Simulation summary

Calculations on La2CuTi3O10 (I-4m2) with r²SCAN yield a net spin moment of 0.00 Bohr magnetons per atom.

With r²SCAN, we obtain for MgAu2Al (P4/mmm) a N(EF) with SOC of 0.24 per eV per atom.

Calculations on Nb3As (P42/n) with PBEsol+DMFT at 600 K with a fixed double counting yield a percentage of magnetic-ion-derived states at the poorer edge of the DMFT gap Eg, reported as 0 if Eg is zero or set by a wide band of 0.00 %.

Calculations on AsLaNiRhSb (P4/nmm, No. 129) with r²SCAN yield a rigidity modulus of 51.5 GPa, a Young's modulus (Y) of 135 GPa, a negative ratio of transverse to axial strain of 0.31, a crystal density of 8.54 g cm⁻³, a hydrostatic bulk modulus of 118 GPa and a universal anisotropic index of 0.22.

With r2SCAN+rVV10, we obtain for Cl6HoK2Li (P21/c, No. 14) an electron density-of-states effective mass of 7.6 mₑ, an effective density of states in the conduction band at room temperature of 5.2e+20 per cm³, an E_CB2 − E_CB1 of 0.00 eV, an effective hole mass of 6.1 mₑ, a DOS effective mass m*_DOS (holes) of 13 mₑ and an effective valence band density of states (300 K) of 1.2e+21 per cm³.

Calculations on FePt6Sn (P4/mmm) with r²SCAN yield an iron 3d occupation number per atom of 6.3, a DOS-weighted average of E − EF over occupied Fe 3d states of -4.41 eV, a platinum 5d occupation number per atom of 9.0, a DOS-weighted average of E − EF over occupied Pt 5d states of -3.52 eV, a tin 5s occupation number per atom of 1.4 and a DOS-weighted average of E − EF over occupied Sn 5s states of -8.15 eV.

With r2SCAN+U, we obtain for FeKNiO8P2 (P21/c, No. 14) a volume of 12.7 Å³/atom.

Calculations on barium hexafluorosilicate (BaSiF6) (R-3, No. 148) (keeping the SrSiF6 lattice) with HSE06 (remark: doubtful: it relaxed to a cell whose proportions differ from the given one's by over 8%) yield a me* of 0.56 mₑ.

Calculations on Pd6PtZn (Fm-3m, No. 225) with r²SCAN (remark: metallic, and in good metals electrons carry most of the heat) yield a ratio of bulk modulus to shear modulus of 3.63, a longitudinal wave speed cL of 4.55 km/s, a vt of 2.04 km/s, a Debye sound velocity vD of 2.31 km/s, a TD of 280 K and a glass limit of κ_lat of 0.80 W/(m K).

Calculations on 4H-germanium (P63/mmc, No. 194) with r²SCAN yield a volume of 22.8 Å³/atom. In experiments on Ge (Fd-3m), the volume is 22.64 Å³/atom (298 K, diffraction).

With PBEsol, we obtain for At7Cd4Cl (P1, No. 1) a calculated energy band gap of 1.43 eV.

Calculations on Sr5Fe4WO15 (C2/m) with r2SCAN+U yield a pressure derivative of the band gap of -0.5 meV/GPa, a calculated ∂Eg/∂(ln V) of 0.08 eV, a fractional change in magnetic moment per fractional change in volume of 0.20 and a hydrostatic bulk modulus of 162 GPa.

Calculations on In6PSb5 (C222, No. 21) with GAM yield a volume of 36.2 Å³/atom.

With r²SCAN, we obtain for As3Ca2GePd4 (P-4m2, No. 115) a plasma frequency ωp of 4.36 eV, a root mean square (RMS) electron velocity on the Fermi surface of 5.38 ×10⁵ m/s, a product of electrical resistivity ρ and carrier mean free path λ of 14.8 ×10⁻¹⁶ Ω m², a minimum plasma frequency of 4.13 eV, a largest intraband plasma frequency of 4.47 eV and a resistivity scaling figure of merit ρλ for the best axis of 13.7 ×10⁻¹⁶ Ω m².

Calculations on ordered Sn0.75Ge0.25O2 (P-4m2, No. 115) (under an applied pressure of 2.5 GPa) with r²SCAN (remark: without LO-TO splitting) yield a highest optical phonon frequency at Γ of 809 cm⁻¹.

With HSE06+D3(BJ), we obtain for F (I4/m) (at 2 GPa) a lowest zone-center optical phonon frequency (negative if imaginary) of -62.63 cm⁻¹.

With r²SCAN, we obtain for Mg4Au2In (R-3m) a Mg–Au nearest-neighbor distance of 2.71 Å and a Mg–In nearest-neighbor distance of 2.97 Å.

Calculations on Mg6ZnBi (Amm2) with r²SCAN yield an ε1 at 633 nm of -31 and an imaginary permittivity ε″ at 633 nm of 26.

Calculations on CaCuO2 (P4/mmm) with MACE-MPA-0 (machine-learned potential) yield a volume of 12.1 Å³/atom.

With r²SCAN, we obtain for LiCa2YO4 (I41/amd) a crystal density of 3.79 g cm⁻³, an energy relative to competing phases of 54 meV per atom and an E_coh per atom of 5.79 eV/atom.

With HSE06, we obtain for Ca3W3N5 (P-1) a calculated energy band gap of 0.00 eV.

With r²SCAN, we obtain for Pd2Si3 (P63/mmc, No. 194) an E_f of -0.27 eV/atom.

Calculations on AuCa6Sb2 (P-62m, No. 189) with r2SCAN+rVV10 yield a bulk modulus K of 41 GPa.

Calculations on As4Ir3PdSr2 (P-4m2, No. 115) with r²SCAN yield a mean Bader atomic volume of strontium of 17.1 Å^3, a mean Bader atomic volume of iridium of 22.0 Å^3, a mean Bader atomic volume of palladium of 18.9 Å^3 and a mean Bader atomic volume of arsenic of 18.0 Å^3.

With EAM (force field), we obtain for Cu2Pd (C2/m, No. 12) (under an applied pressure of 16 GPa) a volume of 11.7 Å³/atom.

With SOGGA, we obtain for CuGaIrPd (F-43m, No. 216) (biaxially strained by -2% in the (001) plane) a lowest zone-center optical phonon frequency (negative if imaginary) of 140.4 cm⁻¹.

With r2SCAN+rVV10, we obtain for C20H10Cl2N2O2 (P-1) an E_hull of 247 meV per atom, an E_coh per atom of 5.56 eV/atom and a crystal density of 1.78 g cm⁻³.

With r²SCAN, we obtain for Sn3SbF9 (Pbcm) a phonon free energy at 50 K of 37 meV per atom, a phonon free energy at 100 K of 32 meV per atom, a phonon free energy at 200 K of 12 meV per atom, a phonon free energy at 298 K of -18 meV per atom, a phonon free energy at 600 K of -152 meV per atom and a phonon free energy at 1000 K of -388 meV per atom.

With vdW-DF-cx, we obtain for a neutral O interstitial in LiCaGaF6 (P312) (27-atom cell, from the pure elements) (remark: doubtful: it includes the strain energy of another functional's geometry) a ΔEf of 2.21 eV.

With r2SCAN+rVV10, we obtain for PdSeTe2Y4 (P2/m, No. 10) a (ρλ)_max (worst transport axis) of 36.8 ×10⁻¹⁶ Ω m².

Calculations on the (101) surface plane of orthorhombic-I zirconia (Pbca, No. 61) with r²SCAN yield a surface energy of 1.54 J/m2. In experiments on ZrO2 (monoclinic, P21/c), the mean surface energy is 2.9 J/m² (surface enthalpy, hydrated surface, averaged over facets, calorimetry on nanoparticles).

Calculations on La3S6Sc (P21/m, No. 11) with r2SCAN+rVV10 yield an E_hull of 57 meV per atom, an E_coh per atom of 5.96 eV/atom and a crystal density of 4.39 g cm⁻³.